Calculated properties

Crystal; Space group; System; Theory; Workfunction [eV]; measured
BaAg2GaSn; Imm2; (001)-oriented surface, terminated by Ba over Ga; DFT (r2SCAN); 1.99; -
Ti7SiN8; Fm-3m; (100)-oriented surface, terminated by N over Ti4N2; DFT (r2SCAN); 2.53; -
Sm2AlS; Cmcm; (101)-oriented surface; DFT (r2SCAN); 3.16; -
Y2C; P-3m1; (11-20)-oriented surface, 8.9 Å film; DFT (r2SCAN); 2.89; Y2C (R-3m): work function = 2.9 eV (polycrystal, photoelectron spectroscopy)
Zr7S12; P-1; (001)-oriented surface, terminated by half a plane of Zr over 6 S and 6 Zr; DFT (r2SCAN); 4.14; -
2H-AgNiO2; P6_3/mmc; (10-11)-oriented surface, terminated by half a plane of Ni over O; DFT (r2SCAN); 4.93; -
SrPd2Sb2; P4/nmm; (001)-oriented surface, terminated by Sr over Sb; DFT (r2SCAN); 1.98; -
Ti4AgIn; Cmmm; (131) surface; DFT (r2SCAN); 4.41; -